1. SrCaCo4As4 in P4/mmm: r2SCAN meta-GGA maximum local magnetic moment 0.80 μB, magnetic polarization J 0.21 T, abs((N_↑ − N_↓)/(N_↑ + N_↓)) at EF 18 %, energetic preference for ferromagnetism over the lowest-lying alternative ordering 2 meV per magnetic atom
2. KAgCl2 in P4/mmm: PET-OMat-S (machine-learned potential) lowest zone-center optical phonon frequency (negative if imaginary) -66.01 cm⁻¹
3. orthorhombic CaYRh₂O₆ in Amm2: r2SCAN meta-GGA V/N 11 Å3/atom
4. sphalerite (ZnS), +2.4% equibiaxial strain in (001), other strain components zero: DFT (PBE) strain energy Es 9.501 meV atom⁻¹, mean biaxial stress (tension positive) 3.355 GPa
5. HfTiGe2Si2 in C2, (100) surface, 6.5 Å film: DFT (PBEsol) calculated E_gap 0.0 eV
6. orthorhombic Li₅AgAs₂ in Pmmn: a calculation of effective masses (r²SCAN on HSE06's structure, without spin-orbit coupling) minimum eigenvalue of the hole effective-mass tensor 0.11 m_0, maximum eigenvalue of the hole effective-mass tensor 3.01 m_0, separation ΔE between the top valence band and the next lower band at the hole band edge 0.20 eV, smallest vertical gap to the next band up among states near the conduction band edge 1.45 eV, smallest separation ΔE_min to the next band for near-edge hole states 0.07 eV, larger of the average electron and hole effective masses in r2SCAN 0.30 m_0
7. cubic PtCoGe in F4̄3m: PET-OMat-S (machine-learned potential) elastic constant C44 35.73 GPa, isotropic Poisson ratio (VRH) 0.376, polycrystalline P-wave velocity 4.373 km s⁻¹, polycrystalline shear wave velocity 1.948 km s⁻¹, Debye temperature derived from elastic moduli 264.1 K
8. tetragonal SrGd₂Al₂O₇ in I4/mmm: r2SCAN meta-GGA theoretical density 6.96 g cm⁻³, signed distance to the hull of all other phases (positive above) -16 meV atom⁻¹, energy of cohesion 6.59 eV atom⁻¹
9. tetragonal Al₂TeO₆ in P4₂/mnm: r2SCAN meta-GGA theoretical density 5.32 g cm⁻³, signed distance to the hull of all other phases (positive above) -128 meV atom⁻¹, energy of cohesion 5.32 eV atom⁻¹
10. MgAlS4 in P-1: r2SCAN meta-GGA E_form -0.9 eV atom⁻¹
11. rock-salt PbSe in Fm3̄m, (001)-plane biaxial strain: +0.75%: DFT (PBEsol) lowest zone-center optical phonon frequency (negative if imaginary) 38.28 cm⁻¹, average κL at 300 K 1.500 W/m-K, κph(300 K) perpendicular to the c axis 1.419 W/m-K, average lattice thermal conductivity of the isotopically pure crystal at 300 K 1.506 W/m-K [experiment: unstrained PbSe (Fm-3m): thermal conductivity = 1.6 W/(m K) (300 K, experimental lattice conductivity quoted from El-Sharkawy 1983), thermal conductivity = 0.017 W/(cm K) (298 K, lattice part)]
12. orthorhombic BaBiCuS₃ in Cmcm: r2SCAN meta-GGA E_form -1.1 eV atom⁻¹
13. gamma-TiAl: DFT (PBEsol) V/N 16 Å3/atom
14. trigonal Ta₂Co₃Ir in P3̄m1: DFT (PBE) calculated E_gap 0.0 eV
15. tetragonal LaPdZn₄Si₂ in P4/mmm: r2SCAN meta-GGA net magnetization 0.0 μB per atom
16. orthorhombic NiTcO₃ in Pnna: r²SCAN+U theoretical density 6.27 g cm⁻³, signed distance to the hull of all other phases (positive above) 67 meV atom⁻¹
17. rhombohedral Tl₅Se₂ in R3̄m: DFT (PBEsol) E_form -0.2 eV atom⁻¹
18. rhombohedral MgCN₂ in R3̄m, (0001)-plane biaxial strain: +2.4%: DFT (PBEsol) me* 0.95 m_0
19. tetragonal Ca₂RhH₆ in P4mm: r2SCAN meta-GGA V/N 10 Å3/atom
20. tetragonal BaGeSiF in P4/nmm: r²SCAN+rVV10, for the best-conducting or the mean polarisation threshold energy for interband transitions to give ε″ = 1 (most conductive or averaged polarisation) 0.40 eV, first plasmon energy Ep (best-conducting or mean polarisation) 2.45 eV
21. tetragonal TiIrNiAl in P4mm: WC calculated E_gap 0.0 eV
22. monoclinic Y(OH)S in P2₁/m: r²SCAN+rVV10 V/N 15 Å3/atom
23. orthorhombic Si₂N₂O in Cmc2₁: WC calculated minimum direct band gap 5.009 eV
24. Cr3Si-type V₃Ge: DFT-LDA N(E) within ~0.2 eV of EF 1.489 states/eV per atom